[HSE06 + spin-orbit coupling] AlCuBr4 in P-42c, electron transport: thermopower at 600 K for a doping level of 1e+18 cm⁻³ = -440 uV/K, thermopower at 600 K for a doping level of 1e+19 cm⁻³ = -247 uV/K, thermopower at 600 K for a doping level of 1e+20 cm⁻³ = -90 uV/K
[DFT-r2SCAN] BaMgSi in Pnma: shortest Mg–Si bond length = 2.84 Å, shortest Ba–Si bond length = 3.38 Å
[r2SCAN+U] Mn6O7F5 in Amm2: energy above hull (E_hull) = 36 meV/atom, mass density = 4.68 g/cm³
[r2SCAN+rVV10] ZnTmCsTe3 in Cmcm, (0 0 1) slab, top layer half a plane of CsZnTe, then Te, from the bulk band edges (remark: 4f levels left out): surface ionisation energy = 4.48 eV
[DFT-r2SCAN] Ga6RhNiBa2 in R-3m: density of states at the Fermi level = 0.37 per eV per atom
[DFT-r2SCAN] La2RuSi3 in Fmmm: formation energy from the elements = -0.77 eV atom⁻¹
[MACE-MPA-0 (machine-learned potential)] CdGeN2 in R-3m: lowest optical-branch frequency at the BZ center (negative for an imaginary mode) = 97.44 cm-1
[r2SCAN+rVV10] Pnma Sr2Sn(100) on Pnma SrCaSn(100), fit 2: work of separation = 1.38 J/m2, closest atomic contact across the interface = 3.32 Å, interfacial dipole shift = -0.267 eV
[r2SCAN+U] TaTiCoO6 in P4_2nm: average atomic basin volume of cobalt from Bader analysis = 7.3 Å³, average atomic basin volume of titanium from Bader analysis = 6.8 Å³, average atomic basin volume of tantalum from Bader analysis = 8.9 Å³, average atomic basin volume of oxygen from Bader analysis = 11.7 Å³
[r2SCAN with HSE06 band edges] tetragonal SrTiO3 in I4/mcm, interstitial H, in the growth that favours it most (remark: By its imaginary polar vibration the perfect crystal would distort at 0 K, and these numbers are for the undistorted form): E_form (E_F at midgap) = 0.46 eV
[r2SCAN shifted to the HSE06 gap] Ti3Zr2Pb5O15 in Pmm2: RI (long-wavelength limit) = 2.33, ε_∞ = 5.41, real refractive index (589 nm) = 2.41, Δn (long-wavelength limit) = 0.013, Δn at 589 nm = 0.015, constringence = 23; vs observed: PbZr0.4Ti0.6O3 (alloy, P4mm): refractive index 2.5 (film, at 800 nm, ellipsometry)
[HSE06@PBE] Bi2CdK4 in R-3m: calculated electronic band gap = 0.88 eV
[DFT-HSE06] Zr5As2Te4 in R-3m: calculated electronic band gap E_g with SOC included = 0.00 eV
[r2SCAN with HSE06 band edges] ZrY2CaO6 in R3, O vacancy, site 9b at 0.06 0.67 0.27, in the growth that favours it most (remark: further charges may be stable): E_form (E_F at midgap) = -0.18 eV
[r2SCAN+U] U3MgBa4O12 in C2/m: electron DOS mass m_de = 4.9 m0, conduction-band effective DOS at room temperature = 2.7e+20 cm⁻³, separation between the lowest conduction band and the next one of the same spin = 0.00 eV, energy separation to the opposite-spin conduction band minimum = 0.35 eV, hole density-of-states effective mass = 13 m0, 300 K effective density of valence-band states N_V = 1.2e+21 cm⁻³
[r2SCAN+rVV10] amorphous Si65N30O5 at 2.504 g/cm³ (remark: a learned potential made the glass): E = 148 GPa, mean coordination number ⟨r⟩ = 3.56, average bond length = 2.019 Å, per-atom formation energy = -0.602 eV atom⁻¹, hydrostatic pressure = -2.1 GPa
[r2SCAN+U+rVV10] Tl2CrCl4 in I4/mmm: total magnetic moment per atom = 0.57 μ_B/atom
[r2SCAN + spin-orbit coupling] ZnCu2GeSe4 in I-4, electron transport (remark: The undoped crystal's own electrons and holes change the coefficient by 10 μV/K or more up to 10¹⁸ per cm³ at 600 K and up to 10¹⁹ at 900 K, and the second set's often at heavier doping and lower temperature too. Those values hang on the gap, and on giving electrons and holes the same relaxation time. r2SCAN usually makes a gap too narrow. HSE06 gives these bands a gap of 0.99 eV): maximum PF/τ at room temperature with a Seebeck coefficient of at least 100 μV/K in magnitude = 1.0 ×10¹⁰ W/(m K² s)
[r2SCAN+rVV10 with HSE06 band edges] Cs2Te2 in Pbam, Te vacancy: number of unpaired electrons in the 0 charge state = 0.00, number of unpaired electrons in the -1 charge state = 1, number of unpaired electrons in the -2 charge state = 0.00
[DFT-r2SCAN] GeRuS in Pmn2_1: formation energy from the elements = -0.50 eV atom⁻¹
[r2SCAN+rVV10] CsInBr4 in Pnma: formation energy from the elements = -1.38 eV atom⁻¹
[DFT-r2SCAN] Ag5Sb in Cmmm: average QTAIM charge of Ag = 0.01 e, average QTAIM charge of Sb = -0.03 e
[r2SCAN+rVV10] ZrS2 in P6_3mc, at 300 K: force from third-order IFCs as % of that from second-order IFCs at classical thermal displacements = 17, four-phonon scattering as a percentage of all scattering of heat-carrying phonons = 8, 100 × κ_C/(κ_P + κ_C) = 1
[DFT-r2SCAN] a-W72Y15N13 (at.%) (remark: a learned potential made the glass; the alloy has partly unmixed; this method failed its lab check): κ_e + κ_L at 100 K = 1.64 W/(m K), κ_e + κ_L at 150 K = 2.31 W/(m K), κ_e + κ_L at 200 K = 2.97 W/(m K), κ_e + κ_L at 250 K = 3.61 W/(m K), κ_e + κ_L at 400 K = 5.58 W/(m K), κ_e + κ_L at 500 K = 6.92 W/(m K)